## C15H13N5O (space group P-1)
r2SCAN+rVV10 results
formation enthalpy: 0.18 eV per atom

## Cs₂PaF₇ (space group C2/c)
r2SCAN results
E above hull: 0.0 meV atom⁻¹
E_coh per atom: 5.16 eV per atom
mass density: 5.67 g/cm^3
ΔEf with SOC: -3.782 eV per atom

## (110)-oriented Sc₂MgSi₂ surface (space group P4/mbm)
r2SCAN results
electron work function: 3.48 eV

## Rb₄KNaLi₂Te₄ (space group I4̄2m), in the Rb₄NaAgLi₂Te₄ lattice
HSE06 results
computed minimum vertical band gap: 3.178 eV

## La4ScZn (space group P4/mmm)
r2SCAN results
unscreened Drude plasma energy: 3.40 eV
minimum unscreened plasma energy over polarizations: 2.19 eV
energy of the lowest plasmon mode: 10.59 eV
localised surface plasmon Q factor (−ε1/ε2) for 633 nm light: 0.44
fraction of incident sunlight absorbed by an opaque specimen: 35 %
fraction of daylight transmitted by a 10-nm-thick film: 21 %

## RbCeSe₂ (space group R3̄m)
r2SCAN+rVV10 results
remark: without LO-TO splitting
highest-frequency Γ mode without LO–TO splitting: 169 cm^-1

## Ba₂Pt₆ZnGe (space group C2/m)
r2SCAN results
L*: 77
CIELAB a*: 0.00
CIELAB b*: -1
CIE 1976 a,b chroma: 1

## LiSr₃TaO₆ (space group R3̄c)
r2SCAN results
stiffness matrix element C11: 187 GPa
stiffness matrix element C12: 82.2 GPa
stiffness matrix element C13: 48.2 GPa
stiffness matrix element C33: 187 GPa
stiffness matrix element C44: 45.7 GPa
stiffness matrix element C14: -5.5 GPa

## CuMg₃₀MnO₃₂ (space group P4/mmm)
r2SCAN+U results
E above hull: 21 meV atom⁻¹
mass density: 3.77 g/cm^3

## Ac2PtN2 (space group I4/mmm)
r2SCAN results
N 2p electron count per atom (filled states): 3.9
occupied N 2p band center relative to the valence band maximum: -2.29 eV

## Rb₂NbVS₄ (space group P6̄m2)
PBEsol results
volume per atom: 19.7 Å3/atom

## Ba4PtP (space group P2/m)
r2SCAN results
lowest optical-branch frequency at the BZ center (negative for an imaginary mode): 46.31 cm^-1

## (100)-oriented Ba₂CaS₃ surface (space group Immm), 8.6 Å slab
N12-SX results
computed minimum vertical band gap: 3.093 eV

## LuBiO₃ (space group Pnma), V_Bi center, optimal growth conditions for forming the defect
r2SCAN with HSE06 band edges results
remark: further charges may be stable; From another starting structure this defect rearranged the whole cell, so a lower form exists, its energies are upper limits, and its levels may be wrong
formation energy for EF in the middle of the band gap: 0.02 eV

## LuIrSi₃ (space group I4mm)
PBEsol results
electronic density of states near the Fermi level (within about 0.2 eV): 0.275 states/eV per atom

## MnH₂ (space group I4/mmm), at a pressure of 15 GPa
LDA results
remark: not the ground state
magnetization M: 0.00 μB per atom

## RhAsS (space group Pca2₁)
r2SCAN shifted to the HSE06 gap results
index of refraction for a-polarized light (589 nm): 4.65
refractive index along the b axis at 589 nm: 4.61
n (E ∥ c, λ = 589 nm): 4.62

## delafossite LaCuO₂, (101̄0)-plane biaxial strain: -1.6%
DD-r2SCANH+SOC results
computed minimum vertical band gap: 4.430 eV

## LaCoGe (space group P4/nmm)
PBEsol results
lattice parameter a: 4.130 Å
c-axis lattice parameter: 6.970 Å
mass density: 7.556 g/cm^3
average nearest-neighbor distance: 2.596 Å
shortest Co–neighbor distance in the first coordination shell: 2.398 Å
longest Co–X distance (X = first-shell neighbor): 2.398 Å
experiment: a = 4.194, c = 7.028 Å (diffraction)

## BaMg2As2O8 (space group R-3), W substituting for As, 1 in 8
HSE06 results
computed maximum gap around the Fermi energy: 4.496 eV
computed E_LUMO − E_HOMO: 1.264 eV
net spin magnetisation per cell: 1 μB
maximum local spin moment: 0.727 μB

## AgAuBi (space group P4/nmm)
r2SCAN results
avg. Bader vol. (Ag): 17.6 Å3
avg. Bader vol. (Au): 23.3 Å3
avg. Bader vol. (Bi): 25.5 Å3

## Ag₁₆Zn₈SnSi₇O₃₂ (space group P1)
r2SCAN results
mass density: 6.04 g/cm^3
decomposition energy (negative if stable): 37 meV atom⁻¹
E_coh per atom: 4.41 eV per atom

## Y₂SnI₂ (space group R3̄m)
r2SCAN+rVV10 results
D(EF) with spin-orbit interaction: 0.03 per eV per atom

## V3Cr (space group P4/mmm)
PBEsol results
lowest optical-branch frequency at the BZ center (negative for an imaginary mode): 152.2 cm^-1